First-principles data

Q: What does DFT-r2SCAN give for CaCoAuP (space group P4/nmm)?
A: The electrons per atom (filled shells, Co 3d) is 8.0, the band centre from the Fermi level (filled shells, Co 3d) is -2.24 eV, the electrons per atom (filled shells, Au 5d) is 9.8, the band centre from the Fermi level (filled shells, Au 5d) is -4.65 eV, the electrons per atom (filled shells, P 3p) is 4.1 and the band centre from the Fermi level (filled shells, P 3p) is -4.31 eV.

Q: What does DFT-r2SCAN give for ordered Ba0.75Sr0.25MoO4 (space group P1)?
A: The powder d is 0.17 pm/V, the largest d with pump and harmonic polarised alike is 0.25 pm/V and the Miller ratio is 0.012 pm/V.

Q: What does r²SCAN+rVV10 give for δ-NbN (100) on top of NaI (100)?
A: The shortest distance across is 3.30 Å and the interface dipole is 0.549 eV.

Task: estimate the r²SCAN shifted to the HSE06 gap result for Ba2LaBiO6 (space group R-3).
Answer: refractive index at long wavelengths 2.03, electronic permittivity 4.14, refractive index at 589 nm 2.09, birefringence at long wavelengths 0.030, birefringence at 589 nm 0.033 and Abbe number 24

Q: What does DFT-r2SCAN give for YZrTaN3 (space group P21/m)?
A: The unscreened plasma energy of free electrons is 2.82 eV, the least unscreened plasma energy over polarisations is 2.24 eV, the lowest plasmon is 14.36 eV, the sunlight absorbed by an opaque piece is 60 %, the daylight through a 10 nm film is 47 % and the width of hyperbolic range is 0.00 eV.

Q: What does r²SCAN+rVV10 give for K2BiScTe4 (space group P2/m)?
A: The highest phonon frequency is 223 cm-1, the highest longitudinal phonon frequency at gamma is 222 cm-1, the mean phonon frequency is 104 cm-1, the Debye temperature of the mean phonon frequency is 199 K, the widest phonon gap is 0 cm-1 and the zero point energy is 19.3 meV/atom.

Q: What does DFT-r2SCAN give for Rh2AuSi (space group P4/mmm)?
A: The interband ε2 (0.5 eV) is 38, the interband ε2 (0.75 eV) is 27, the interband ε2 (1 eV) is 22, the interband ε2 (1.25 eV) is 24, the interband ε2 (1.5 eV) is 26 and the interband ε2 (2 eV) is 22.

Task: estimate the DFT-HSE06 result for NaCeVF6 (space group P-31c).
Answer: computed least direct gap 3.72 eV

Task: estimate the r²SCAN+rVV10 result for C5H7N3O4 (space group P-1).
Answer: nearest neighbours (C–C) 1.39 Å

Q: What does DFT-HSE06 give for CuFe2Cl8 (space group C2/m)?
A: The sizes of the largest moments within atomic spheres (Fe) is 3.88 μB, the sizes of the largest moments within atomic spheres (Cu) is 0.67 μB and the sizes of the largest moments within atomic spheres (Cl) is 0.19 μB.

Q: What does DFT-r2SCAN give for V2Mo2Al (space group C2/m)?
A: The plasma frequency is 2.98 eV, the rms Fermi velocity is 2.97 ×10⁵ m/s, the resistivity times mean free path is 18.0 ×10⁻¹⁶ Ω m², the lowest plasma frequency is 2.37 eV, the highest plasma frequency is 3.70 eV and the resistivity times mean free path along best axis is 13.0 ×10⁻¹⁶ Ω m².

Q: What does DFT-r2SCAN give for Sr3WN4 (space group C2/c)?
A: The electron effective mass is 0.92 m_e.

Q: What does DFT-r2SCAN give for Ga2Al4P3As3 (space group P3m1)?
A: The elastic constant C13 is 36.47 GPa, the elastic constant C33 is 178.2 GPa, the elastic constant C44 is 39.43 GPa, the Poisson's ratio (Hill average) is 0.253, the Vickers hardness (empirical estimate) is 7.320 GPa and the longitudinal speed of sound in a polycrystal is 6.359 km/s.

Q: What does r²SCAN+U+rVV10 give for Fr2NaMoI6 (space group Fm-3m)?
A: The field gradient Vzz (Fr) is 0.013 ×10²¹ V/m², the field gradient's asymmetry (Fr) is 0.00, the field gradient Vzz (Na) is 0.00 ×10²¹ V/m², the field gradient Vzz (Mo) is -0.01 ×10²¹ V/m², the field gradient's asymmetry (Mo) is 0.00 and the quadrupole coupling size (Mo) is 0.0056 MHz.

Task: estimate the DFT-r2SCAN result for a-W61Ni39 (remark: a learned potential made the glass; some cells are partly ordered; this method failed its lab check).
Answer: total thermal conductivity (100 K) 2.24 W/(m K), total thermal conductivity (150 K) 3.19 W/(m K), total thermal conductivity (200 K) 4.10 W/(m K), total thermal conductivity (250 K) 5.01 W/(m K), total thermal conductivity (400 K) 7.73 W/(m K) and total thermal conductivity (500 K) 9.56 W/(m K)

Task: estimate the DFT-r2SCAN result for BaYSi4N7 (space group P63mc) (calculated at 600 K).
Answer: frequency below which heat is carried (50%) 73 cm-1 and frequency below which heat is carried (90%) 320 cm-1

Q: What does PBEsol+DMFT give for Sc_{Al} in L10 manganese aluminum (1 of 16 replaced)?
A: The largest lasting moment of a d shell in the paramagnet is 2.540 μB and the largest instantaneous moment of a d shell is 2.951 μB.

Q: What does r²SCAN+rVV10 give for CuIn5Te8 (space group P-42m)?
A: The shear modulus is 16.1 GPa, the Young's modulus is 41.3 GPa, the Poisson ratio is 0.28, the density is 5.76 g/cm³, the hydrostatic bulk modulus is 30.9 GPa and the universal anisotropy index is 0.92.

Task: estimate the DFT-r2SCAN result for disilicon dinitride oxide (Si2ON2) (space group Cmc21).
Answer: isotropic shear modulus 102 GPa, isotropic Young's modulus 244 GPa, isotropic Poisson's ratio 0.200, elastic constant C11 324 GPa, elastic constant C12 79.4 GPa and elastic constant C13 52.0 GPa
In the lab, Si2ON2 (Cmc21) shows a shear modulus of 92 GPa (ceramic, hot-pressed), a Young's modulus of 230 GPa (ceramic, extrapolated to zero porosity, MgO additive, ultrasonic phase comparison) and a Poisson's ratio of 0.2 (polycrystal, 100% dense, ultrasonic pulse-echo overlap and resonance).

Q: What does DFT-r2SCAN give for Pd6Ag2Au (space group Fmmm)?
A: The states at the Fermi level is 0.95 per eV per atom.

Task: estimate the DFT-r2SCAN result for Ba3Rh2In (space group P21/c).
Answer: mean Bader charge (Ba) 1.04 e, mean Bader charge (Rh) -1.45 e and mean Bader charge (In) -0.20 e

Task: estimate the DFT-r2SCAN result for C substituting for N in RaHN (space group I4mm) (1 in 8).
Answer: lattice constant a 4.202 Å, lattice constant c 6.610 Å, mean distance from the doped site to its nearest neighbour 1.134 Å and change in volume per atom 1.251 %

Q: What does DFT-r2SCAN give for BaAgAl3 (space group I4mm)?
A: The magnetic moment is 0.00 μB/atom.

Task: estimate the DFT-r2SCAN result for trititanium aluminide (Ti3Al) (space group I4/mmm) (remark: metallic, and in good metals electrons carry most of the heat).
Answer: electronic thermal conductivity by Wiedemann Franz at 300 K 16 W/(m K), bulk over shear modulus 1.68, longitudinal sound speed 6.86 km/s, transverse sound speed 3.95 km/s, mean sound speed 4.39 km/s, Debye temperature 510 K and minimum lattice thermal conductivity 1.3 W/(m K)
In the lab, Ti0.75Al0.25 (alloy, α2) shows a Debye temperature of 495 K (calorimetric, low-temperature calorimetry).

Task: estimate the N12-SX result for the (101) surface of Ga2Te5 (space group I4/m) (5.1 Å film).
Answer: surface ionization energy 5.54 eV

Q: What does DFT-r2SCAN give for PdGaTeO6 (space group C2/c)?
A: The electrons per atom (filled shells, Pd 4d) is 8.1, the band centre from the valence band top (filled shells, Pd 4d) is -3.11 eV, the electrons per atom (filled shells, Ga 4s) is 0.5, the band centre from the valence band top (filled shells, Ga 4s) is -6.88 eV, the electrons per atom (filled shells, Ga 4p) is 0.7 and the band centre from the valence band top (filled shells, Ga 4p) is -4.83 eV.

Q: What does rev-vdW-DF2 give for Sn2HfPbO6 (space group R3)?
A: The formation energy is -1.91 eV/atom.

Task: estimate the DFT-HSE06 result for In_{Sn} (site 2 of 3) in AuCu2Sn3 (space group P-3m1) (1 of 18 replaced).
Answer: substitution energy -0.21 eV

Q: What does DFT-HSE06 give for C16H17NSi (space group P21/m)?
A: The computed least direct gap is 3.75 eV and the computed band gap with spin-orbit coupling is 3.70 eV.

Task: estimate the r²SCAN+rVV10 result for amorphous Sn45Al28In27 oxide (remark: a learned potential made the glass; this method failed its lab check; its conductivities tend to be low).
Answer: Allen-Feldman thermal conductivity (100 K) 0.414 W/(m K), Allen-Feldman thermal conductivity (150 K) 0.567 W/(m K), Allen-Feldman thermal conductivity (200 K) 0.678 W/(m K), Allen-Feldman thermal conductivity (250 K) 0.757 W/(m K), Allen-Feldman thermal conductivity (400 K) 0.884 W/(m K) and Allen-Feldman thermal conductivity (500 K) 0.924 W/(m K)

Q: What does r²SCAN+rVV10 give for KNa2YI6 (space group R3)?
A: The magnetic moment is 0.00 μB/atom.

Task: estimate the DFT-r2SCAN result for potassium pentafluorotellurate (KTeF5) (space group Pbcm).
Answer: strongest infrared line 479 cm-1, strongest infrared line's intensity 422 km/mol, total infrared intensity 1458 km/mol and highest polar longitudinal frequency 630 cm-1